DFT results

r²SCAN+rVV10 run on vacancy-ordered double perovskite Cs₂PdI₆ (remark: without LO-TO splitting) finished: highest zone-center phonon frequency = 199 cm⁻¹
PBEsol run on Ga2Al5As2Sb5 [R3m], +2.4% uniaxial strain along [0001] (remark: without LO-TO splitting) finished: highest zone-center phonon frequency = 345 cm⁻¹
HSE06 run on Ta₄Mo [R3̄m] (remark: without LO-TO splitting) finished: highest zone-center phonon frequency = 221 cm⁻¹
PBEsol run on Ge₆SiC [R3m], -0.5% [0001] uniaxial strain (remark: without LO-TO splitting) finished: highest zone-center phonon frequency = 733 cm⁻¹
r2SCAN run on FePdAl₂ [P4/mmm] (remark: without LO-TO splitting) finished: highest zone-center phonon frequency = 443 cm⁻¹
PBEsol run on ScIr₂RhB₂ [Cmmm] (remark: without LO-TO splitting) finished: highest zone-center phonon frequency = 689 cm⁻¹
rigid-ion Morse (force field) run on ordered Sn₀.₅Si₀.₅O₂ [P2/c] (remark: without LO-TO splitting) finished: highest zone-center phonon frequency = 910 cm⁻¹
PBEsol run on Zr₃CuAu₅Al₃ [Imm2] (remark: without LO-TO splitting) finished: highest zone-center phonon frequency = 265 cm⁻¹
r²SCAN+rVV10 run on NaInPaCl6 [P-31c] (remark: has imaginary modes; without LO-TO splitting) finished: highest zone-center phonon frequency = 295 cm⁻¹
r2SCAN run on lanthanum oxybromide (LaOBr) [P4/nmm] (remark: without LO-TO splitting) finished: highest zone-center phonon frequency = 455 cm⁻¹
r2SCAN run on Ti₂Se [P6₃/mmc], keeping the Ti₂S lattice (remark: without LO-TO splitting) finished: highest zone-center phonon frequency = 383 cm⁻¹
CAM-B3LYP run on CsSnGaF6 [P1], -2.4% uniaxial strain along [001] (remark: doubtful: this method may have relaxed the cell to another structure than the given one; without LO-TO splitting) finished: highest zone-center phonon frequency = 576 cm⁻¹
r2SCAN run on chalcopyrite-type zinc tin phosphide (remark: without LO-TO splitting) finished: highest zone-center phonon frequency = 356 cm⁻¹
r2SCAN run on AlB₃N₃Sb [R3m] (remark: without LO-TO splitting) finished: highest zone-center phonon frequency = 1224 cm⁻¹
PET-OMAD-S+D3(BJ) (machine-learned potential) run on C₁₆H₁₀ZnN₄O₂ [P1̄] (remark: doubtful: it relaxed to a cell whose proportions differ from the given one's by over 8%; without LO-TO splitting) finished: highest zone-center phonon frequency = 3109 cm⁻¹
HSE06 run on BeCd₂O₃ [Imm2], (001)-plane biaxial strain: -1.6% (remark: without LO-TO splitting) finished: highest zone-center phonon frequency = 773 cm⁻¹
PBE0 run on Na₂AgCl₃ [Immm], (001)-plane biaxial strain: +1% (remark: without LO-TO splitting) finished: highest zone-center phonon frequency = 169 cm⁻¹
HISS+SOC run on Rb₂AuH₅ [I4mm] (remark: without LO-TO splitting) finished: highest zone-center phonon frequency = 2157 cm⁻¹
PBEsol run on Li₂Sn₂BrCl₅ [P1] (remark: without LO-TO splitting) finished: highest zone-center phonon frequency = 294 cm⁻¹
MACE-MPA-0 (machine-learned potential) run on NbCr₃ [Immm] (remark: without LO-TO splitting) finished: highest zone-center phonon frequency = 301 cm⁻¹
r²SCAN+D3(BJ) run on InGaSeTe [P3m1], (0001)-plane biaxial strain: -0.5% (remark: without LO-TO splitting) finished: highest zone-center phonon frequency = 259 cm⁻¹
PBEsol run on Pb₄SnS₄Se [R3̄m], (0001)-plane biaxial strain: +1% (remark: without LO-TO splitting) finished: highest zone-center phonon frequency = 225 cm⁻¹
GAM run on VRh [Cmmm], +1.6% [001] uniaxial strain (remark: without LO-TO splitting) finished: highest zone-center phonon frequency = 292 cm⁻¹
PET-OMat-S (machine-learned potential) run on CuCoPd₂As₂ [P4̄m2] (remark: without LO-TO splitting) finished: highest zone-center phonon frequency = 239 cm⁻¹
HSE06+D3 run on NaH₂N [P4̄2₁m], (001)-plane biaxial strain: -1.5% (remark: without LO-TO splitting) finished: highest zone-center phonon frequency = 3443 cm⁻¹ [lab value: unstrained NaH2N (Fddd): highest zone-centre phonon 3261 cm⁻¹ (powder, 295 K, Raman spectroscopy)]
rVV10 run on ReNiPdSe₆ [P312] (remark: without LO-TO splitting) finished: highest zone-center phonon frequency = 220 cm⁻¹
MACE-MPA-0+D3(BJ) (machine-learned potential) run on In₂SnTeO₈ [Cmmm], pressurized to 6 GPa (remark: without LO-TO splitting) finished: highest zone-center phonon frequency = 759 cm⁻¹
PET-MAD-S 1.6+D3(BJ) (machine-learned potential) run on tin disulfide (SnS₂) [R3̄m], (0001)-plane biaxial strain: -0.8% (remark: without LO-TO splitting) finished: highest zone-center phonon frequency = 376 cm⁻¹ [lab value: unstrained SnS2 (P-3m1): highest zone-centre phonon 339 cm⁻¹ (single crystal, room-temperature far-infrared reflectivity)]
r2SCAN run on Au3SnP7 [P21/m] (remark: without LO-TO splitting) finished: highest zone-center phonon frequency = 461 cm⁻¹
SevenNet-0 (machine-learned potential) run on Ir₅Co [Cmmm] (remark: without LO-TO splitting) finished: highest zone-center phonon frequency = 185 cm⁻¹
PBEsol run on In3AuSb4 [I-42m] (remark: without LO-TO splitting) finished: highest zone-center phonon frequency = 171 cm⁻¹
PET-OMAD-S (machine-learned potential) run on YSc₂Ga₂N₅ [R3̄m] (remark: without LO-TO splitting) finished: highest zone-center phonon frequency = 657 cm⁻¹